Computed values

## MgNi2Pd8 (P-1)
r2SCAN meta-GGA results
(ρλ)_max (worst transport axis): 15.0 ×10⁻¹⁶ Ω m²
spin polarization of the current: 50 %

## V6Pd2CuAu (Amm2, orthorhombic), uniaxial strain ∥ [001]: -3%
GGA-PBEsol results
min. optical phonon freq. at Γ (imag. as negative): 59.25 cm-1

## V7Te (Pm-3, cubic)
r2SCAN meta-GGA results
compression modulus: 182 GPa

## Sr2AgCu2V3O12 (I41/a, tetragonal), temperature: 400
r2SCAN+U results
remark: without scattering by spins
maximum directional κL at 400 K from the r2SCAN+U phonon Boltzmann transport equation: 1.12 W/m-K
κl,avg (400 K, isotopically pure, BTE, r²SCAN+U): 1.05 W/m-K
BTE-calculated LTC along the a axis at 400 K using r2SCAN+U: 1.12 W/m-K
lattice thermal conductivity along the b axis at 400 K (BTE, r2SCAN+U): 1.12 W/m-K
κph ∥ c (400 K, BTE, r2SCAN with Hubbard U): 0.91 W/m-K

## LaPdGa (Pnma, orthorhombic), neutral V_{La} center, La-rich limit
r2SCAN meta-GGA results
defect formation energy: 2.64 eV

## La5PtZn4 (P4/mmm, tetragonal)
r2SCAN meta-GGA results
(ρλ)_max (worst transport axis): 22.4 ×10⁻¹⁶ Ω m²
spin polarization of the current: -2 %

## BaAg3Ge (I4mm, tetragonal)
r2SCAN meta-GGA results
remark: metallic, and in good metals electrons carry most of the heat
Pugh's ductility index (B/G): 3.37
longitudinal speed of sound: 3.30 km s⁻¹
shear-wave speed cs: 1.52 km s⁻¹
mean sound velocity vm: 1.72 km s⁻¹
Debye characteristic temperature: 177 K
minimal lattice thermal conductivity (k_min): 0.43 W/m-K

## Rb3AgHg2F9 (P-3m1, trigonal)
r2SCAN meta-GGA results
occupation n_4p per Rb atom: 6.0
Rb 4p-band center vs. EF (occupied states): -9.68 eV
occupation n_4d per Ag atom: 9.4
Ag 4d-band center vs. EF (occupied states): -2.72 eV
occupation n_5d per Hg atom: 9.9
Hg 5d-band center vs. EF (occupied states): -5.22 eV

## YIr2Al2 (I4/mmm, tetragonal)
r2SCAN meta-GGA results
N(EF): 0.47 per eV per atom

## Co2AlPb2 (P-3m1, trigonal)
DFT-LDA results
remark: without LO-TO splitting
highest phonon wavenumber at q = 0 (without LO–TO splitting): 372 cm-1

## MoPd (P-3m1, trigonal)
r2SCAN meta-GGA results
cell volume per atom: 15.2 Å³ per atom

## Cs2Al(NO3)5 (P3121)
r2SCAN meta-GGA results
energy above the hull (EAH): 0.0 meV/atom
cohesive energy Ec: 4.04 eV per atom
density: 2.85 g/cm³
measured: density = 2.69 g/cm³ (single crystal)

## Fe5Ga3Sn2 (Cmcm, orthorhombic)
r2SCAN + SOC results
spin part of the magnetisation: 0.89 T

## ThTi2O6 (C2/c, monoclinic), electrons as charge carriers
HSE06 + SOC results
Seebeck coefficient S at T = 600 K and doping concentration 1e+18 cm⁻³: -815 uV/K
Seebeck coefficient S at T = 600 K and doping concentration 1e+19 cm⁻³: -617 uV/K
Seebeck coefficient S at T = 600 K and doping concentration 1e+20 cm⁻³: -419 uV/K
Seebeck coefficient S at T = 600 K and doping concentration 1e+21 cm⁻³: -221 uV/K

## monoclinic AgSbS2 (C2/c, monoclinic)
r2SCAN + SOC results
conductivity-to-relaxation-time ratio (undoped, most conductive direction, 900 K): 0.0010 ×10¹⁸ per Ω m s
second-largest eigenvalue of the σ/τ tensor at zero doping and 900 K: 0.00098 ×10¹⁸ per Ω m s
σ/τ (no doping, third principal direction, T = 900 K): 0.00024 ×10¹⁸ per Ω m s

## InPo (R3m)
r2SCAN+rVV10 results
shortest In–In bond length: 2.78 angstrom
distance between the nearest indium and polonium atoms: 2.93 angstrom

## Cs2Ge4O9 (P63/m, hexagonal)
r2SCAN meta-GGA results
energy offset between the first and second valence bands: 0.00 eV

## MgCrPt6 (P4/mmm, tetragonal)
r2SCAN meta-GGA results
mean atoms-in-molecules (AIM) basin volume for Mg: 4.9 Å^3
mean atoms-in-molecules (AIM) basin volume for Cr: 9.4 Å^3
mean atoms-in-molecules (AIM) basin volume for Pt: 17.6 Å^3

## LiSr2Tl3 (Cm, monoclinic)
Eliashberg theory (on r2SCAN's linear response, with PBEsol's spin-orbit correction) results
Sommerfeld coefficient γ (r2SCAN, SOC-corrected where applicable): 10.89 mJ/(mol K²)
r2SCAN superconducting critical temperature from the anisotropic Eliashberg equations with any spin–orbit coupling (SOC) correction applied: 0.9 K
λ: 0.58
isotropic Migdal–Eliashberg critical temperature: 0.8 K
r2SCAN London penetration depth λL in the clean limit, including any SOC correction: 90 nm
clean-limit coherence length (r2SCAN, with any SOC correction): 434 nm

## CrV6Sb3O24 (R3)
r2SCAN+U results
mean atoms-in-molecules (AIM) basin volume for Cr: 7.5 Å^3
mean atoms-in-molecules (AIM) basin volume for V: 7.6 Å^3
mean atoms-in-molecules (AIM) basin volume for Sb: 8.7 Å^3
mean atoms-in-molecules (AIM) basin volume for O: 16.9 Å^3

## antiperovskite Sc3AlC (Pm-3m, cubic)
r2SCAN meta-GGA results
wavenumber shift per unit pressure of the highest-lying mode: 6.7 cm-1/GPa
−∂ln ν/∂ln V for the topmost phonon mode: 1.51
smallest Gruneisen parameter of phonon modes at 50 cm-1 and above: 0.6
bulk modulus B: 106 GPa

## tiemannite (HgSe)
CHGNet 0.3.0 (machine-learned potential) results
cell volume per atom: 30.9 Å³ per atom
measured: volume = 27.98 Å³/atom (diffraction)

## amorphous Hf57Ta43 oxide
r2SCAN+rVV10 results
remark: a learned potential made the glass
density: 8.44 g/cm³

## Ba9Ge4O (I4/m, tetragonal)
HSE06 hybrid DFT results
computed VBM–CBM gap: 0.43 eV

## Na2Mn(SO4)2 (C2/c)
r2SCAN+U results
modulus of elasticity in shear: 27.0 GPa
Young's modulus (Y): 67.6 GPa
Poisson's ratio (μ): 0.25
density: 3.07 g/cm³
K: 43.9 GPa
universal anisotropy index (5G_V/GR + KV/KR − 6): 0.43

## La2YSbO7 (Imma, orthorhombic), valence-band holes
HSE06 + SOC results
maximum power factor divided by relaxation time at 300 K: 6.3 ×10¹⁰ W/(m K² s)
maximum power factor divided by relaxation time at 600 K: 12 ×10¹⁰ W/(m K² s)
maximum power factor divided by relaxation time at 900 K: 15 ×10¹⁰ W/(m K² s)

## Be2Zn3S5 (R3m, rhombohedral)
GGA-PBEsol results
remark: doubtful
average lattice thermal conductivity at 300 K: 22.05 W/m-K
κL,c(300 K): 15.45 W/m-K

## monoclinic ZrO2, Al_{Zr}-N_{O} associate
HSE06 hybrid DFT results
ε(3+/2+) − Ev: 1.71 eV
Ec − ε(3+/2+): 3.50 eV

## MgRhF6 (R-3, rhombohedral)
r2SCAN meta-GGA results
pressure derivative of the band gap: -1.5 meV/GPa
computed band-gap deformation potential dE_g/d ln V: 0.04 eV
computed dE_g^dir/d ln V: 0.34 eV
volume dependence of the magnetic moment, ∂ln m/∂ln V: 0.02
K: 29.1 GPa

## Ti2CoZn2 (I4/mmm, tetragonal)
r2SCAN meta-GGA results
enthalpy of formation: -0.22 eV per atom

## NiCu2Be2 (P4/mbm, tetragonal)
r2SCAN meta-GGA results
compression modulus: 164 GPa

## Ge0.625Pd0.375S (Fm-3m, cubic), randomly mixed alloy
r2SCAN+rVV10 results
enthalpy of formation: -0.22 eV per atom